| compound | space group | case | functional | remark | result |
|---|---|---|---|---|---|
| trigonal TiZr3As2P2 | P3m1 | - | DFT (r2SCAN) | - | energy of formation -1.4 eV per atom |
| Fm-3m MgO(100) on R-3m B6As(10-11) | - | - | r2SCAN+rVV10 | - | work of separation 0.431 J/m²; shortest distance across 2.74 Å; interface dipole -0.224 eV |
| Imm2 Cu2GeTe3(010) on R-3m Al4C3(0001) | - | - | r2SCAN+rVV10 | this method failed a lab check: work of separation | work of separation 0.52 J/m² |
| amorphous Al37Si36B27 oxide | - | - | r2SCAN+rVV10 | a learned potential made the glass | density 2.310 g/cm³; Young's modulus 67.673 GPa; mean coordination of the cations 3.831; mean bond length 1.629 Å; formation energy -2.903 eV/atom |
| orthorhombic TiCs2TeSe2 | Cmcm | - | r2SCAN+rVV10 | - | quadrupole coupling size (Ti) 15.2 MHz; highest NQR line (Ti) 3.14 MHz; field gradient Vzz (Te) 4.34 ×10²¹ V/m²; field gradient's asymmetry (Te) 0.34; field gradient Vzz (Se) 4.34 ×10²¹ V/m²; field gradient's asymmetry (Se) 0.94 |
| tetragonal SnZn4Sr2Ge3 | P-4m2 | - | DFT (r2SCAN) | - | bulk modulus 62 GPa |
| monoclinic Pt3PdSe4 | C2/m | - | DFT (PBEsol) | - | density of states within about 0.2 eV of the Fermi level 0.505 states/eV per atom |
| CeMo2SbO9 | C2/c | - | r2SCAN+U | - | electron density of states mass 3.1 m_e; effective density of conduction states at 300 K 1.4e+20 per cm³; distance to the next conduction band of its spin 0.00 eV; distance to the conduction bottom of the other spin 0.05 eV; hole density of states mass 17 m_e; effective density of valence states at 300 K 1.7e+21 per cm³ |
| MgNi4O8 | R-3m | - | r2SCAN+U | - | largest spin moment within a sphere 1.70 μB |
| orthorhombic Ag2GeSiTe4 | Fmm2 | - | HSE06+SOC | - | undoped conductivity over relaxation time (a, 300 K) 0.00061 ×10¹⁸ per Ω m s; undoped conductivity over relaxation time (a, 600 K) 0.098 ×10¹⁸ per Ω m s; undoped conductivity over relaxation time (a, 900 K) 0.72 ×10¹⁸ per Ω m s; undoped conductivity over relaxation time (b, 300 K) 0.00018 ×10¹⁸ per Ω m s; undoped conductivity over relaxation time (b, 600 K) 0.029 ×10¹⁸ per Ω m s; undoped conductivity over relaxation time (b, 900 K) 0.24 ×10¹⁸ per Ω m s |
| tetragonal W5Ta3 | P4/mmm | - | DFT (r2SCAN) | - | shear modulus 113 GPa; Young's modulus 299 GPa; Poisson ratio 0.32; density 18.3 g/cm³; hydrostatic bulk modulus 273 GPa; universal anisotropy index 0.08 |
| orthorhombic GaPoI | Pnnm | - | r2SCAN+rVV10 | - | nearest neighbours (Ga–I) 2.57 Å; nearest neighbours (Ga–Po) 2.73 Å |
| triclinic AlZn4Cu7 | P-1 | - | DFT (r2SCAN) | - | elastic constant (C24) -6.1 GPa; elastic constant (C25) 6.7 GPa; elastic constant (C26) 0.4 GPa; elastic constant (C34) 5.7 GPa; elastic constant (C35) 1.2 GPa; elastic constant (C36) 6.5 GPa |
| orthorhombic Zn6AgTi | Amm2 | - | DFT (r2SCAN) | - | nearest neighbours (Zn–Zn) 2.60 Å; nearest neighbours (Ag–Zn) 2.71 Å; nearest neighbours (Ti–Zn) 2.72 Å |
| rhombohedral LiB2AsO6 | R-3 | - | DFT (r2SCAN) | - | energy above hull 46 meV/atom; cohesive energy 5.48 eV/atom; density 3.82 g/cm³ |
| orthorhombic BaP10 | Cmc21 | - | r2SCAN shifted to the HSE06 gap | - | theoretical onset above band gap 0.11 eV; onset of direct absorption at 10 per μm 2.64 eV; direct absorption at 589 nm 2.8 per μm; efficiency of an ideal solar cell 0.5 μm thick by direct absorption 20.2 % |
| orthorhombic SnCa2O4 | Pbam | pH: 7 | a Pourbaix diagram (r2SCAN, with tabulated energies of ions and oxides) | - | driving force to decompose in water at pH 7 and 1.23 V 0.33 eV per atom; share of its atoms other than O and H that dissolve or leave as gas at pH 7 and 1.23 V 67 %; volume of the solids with oxygen that it turns into at pH 7 and 1.23 V, over its own 0.4 |
| orthorhombic Zn6Ag5Pt | Immm | - | DFT (r2SCAN) | - | shear modulus 28.0 GPa; Young's modulus 77.7 GPa; Poisson ratio 0.39; density 10.2 g/cm³; hydrostatic bulk modulus 113 GPa; universal anisotropy index 8.5 |
| monoclinic BiLuO4 | C2/c | - | r2SCAN+D3(BJ)-ATM | - | energy of formation -2.2 eV per atom |
| trigonal CdTlTeCl | P3m1 | - | r2SCAN+rVV10 | - | mean Bader charge (Tl) 0.65 e; mean Bader charge (Cd) 0.72 e; mean Bader charge (Te) -0.69 e; mean Bader charge (Cl) -0.68 e |
| Y2Ir2O7 | Fd-3m | P substituting for O (next to 2 Ir), 1 in 28 | DFT (PBEsol) | - | density of states within about 0.4 eV of the Fermi level 0.417 states/eV per atom |
| SnAlBaH | - | (11-20) film, about 11 Å thick (on the ordered crystal's own axes) | mTASK | - | ionization potential 3.6 eV |
| Mn5SnO12 | C2/m | - | hybrid DFT (HSE06) | - | theoretical band gap 3.0 eV |
| tetragonal Pt4PdMnAs | P4/mmm | - | DFT (r2SCAN) | - | reflectance (450 nm) 60 %; reflectance (550 nm) 61 %; reflectance (633 nm) 63 %; reflectance (650 nm) 63 % |